Simulation summary

MgAl2Te2Se2 in C2 by r2SCAN+rVV10 → calculated SOC-corrected minimum direct gap 2.29 eV
Co5Ni2Pt in Pmmn by DFT-r2SCAN → calculated band gap with SOC 0.00 eV
TaI2Cl2 in Immm, Se at the Cl position (Se_Cl) by r2SCAN+rVV10 with HSE06 band edges → ε(+1/0) − Ev 0.54 eV, donor ionization energy (+1/0) 1.46 eV, acceptor ionization energy (0/-1) 1.15 eV, Ec − ε(0/-1) 0.85 eV
CaV2F12 in P-1 by r2SCAN+rVV10 → distance to the convex hull 0.0 meV per atom, E_coh per atom 4.75 eV per atom, crystallographic density Dx 3.10 g/cm^3
Tm3FeSi3 in C2/m, neutral vacancy on the Tm sublattice (V_Tm), Wyckoff position 4i (0.25, 0, 0.23), Tm-rich limit by DFT-r2SCAN → formation energy before relaxation 3.64 eV, net magnetic moment change without the 4f contribution 0.4 μ_B
NaCa4F10 in C2/m by DFT-r2SCAN → magnetic polarization J 0.059 T
amorphous Co57B34P9 by DFT-r2SCAN (remark: a learned potential made the glass) → specific heat capacity in the harmonic approximation at 100 K 0.209 J/g·K, specific heat capacity in the harmonic approximation at 150 K 0.322 J/g·K, specific heat capacity in the harmonic approximation at 200 K 0.402 J/g·K, specific heat capacity in the harmonic approximation at 250 K 0.457 J/g·K, specific heat capacity in the harmonic approximation at room temperature 0.495 J/g·K, specific heat capacity in the harmonic approximation at 400 K 0.542 J/g·K
Au4In3Sn3 in P3m1 by DFT-r2SCAN → imaginary part of the dielectric constant due to interband transitions at 3 eV 9.2, imaginary part of the dielectric constant due to interband transitions at 5 eV 4.1
Fm-3m Rb2SnCl6(111) on Fm-3m PbS(111) by r2SCAN+rVV10 → interfacial work of separation 0.174 J/m^2, shortest nearest-neighbour distance across the interface 3.48 angstrom, interface dipole barrier 0.119 eV
Nb4Rh3Pt2 in C2/m by DFT-r2SCAN → shear modulus 93.2 GPa, Young modulus 248 GPa, ν 0.33, crystallographic density Dx 12.6 g/cm^3, K 240 GPa, universal elastic anisotropy index 1.1
MgZn3O4 in P21/m by M06-SX → calculated widest DOS gap near the Fermi level EF 3.799 eV, calculated E_LUMO − E_HOMO 3.799 eV; vs observed: MgZn3O4 (alloy, P63mc): band gap 3.83 eV (film, optical absorption)
NiCu5Au4 in P4/mmm by DFT-r2SCAN → shear modulus 37.7 GPa, Young modulus 105 GPa, ν 0.39, crystallographic density Dx 14 g/cm^3, K 164 GPa, universal elastic anisotropy index 3.5